Computed values

1. triclinic BiNiO₃: hybrid DFT (HSE06) calculated smallest direct band-gap energy Eg,dir 1.83 eV, calculated Eg (with SOC) 1.53 eV [experiment: band gap = 1.1 eV (triclinic distorted perovskite, powder, soft X-ray emission and absorption)]
2. Nb6 O16 Sr1 (Amm2, #38): DFT (r2SCAN) calculated smallest direct band-gap energy Eg,dir 2.87 eV
3. Br1 S1 Sb1 (Pnma, #62), based on the r²SCAN-rVV10 crystal structure: DD-RSH-CAM with spin-orbit coupling calculated smallest direct band-gap energy Eg,dir 2.72 eV [experiment: band gap = 2.22 eV]
4. Br2 Mn1 O2 Sn2 (C2/m, #12): hybrid DFT (HSE06) calculated smallest direct band-gap energy Eg,dir 2.93 eV, calculated Eg (with SOC) 2.74 eV
5. Ba1 Cs1 O4 Pu1 (I4mm, #107): DFT (r2SCAN) calculated smallest direct band-gap energy Eg,dir 1.17 eV, calculated Eg (with SOC) 0.86 eV
6. CuCd2InS4 (I-42m): hybrid DFT (HSE06) calculated smallest direct band-gap energy Eg,dir 1.46 eV
7. BiAlO3 (P4mm): hybrid DFT (HSE06) calculated smallest direct band-gap energy Eg,dir 3.55 eV, calculated Eg (with SOC) 2.61 eV, calculated direct gap Eg,dir with spin-orbit coupling included 3.14 eV
8. Al2 Au1 Cu1 Te4 (I4̄, #82): hybrid DFT (HSE06) calculated smallest direct band-gap energy Eg,dir 1.74 eV